{"formula": "α-LiGaO₂", "xc": "r²SCAN", "volume [Å³/atom]": 8.8, "expt.": "LiGaO2 (Pna21): volume = 10.75 Å³/atom (diffraction)"}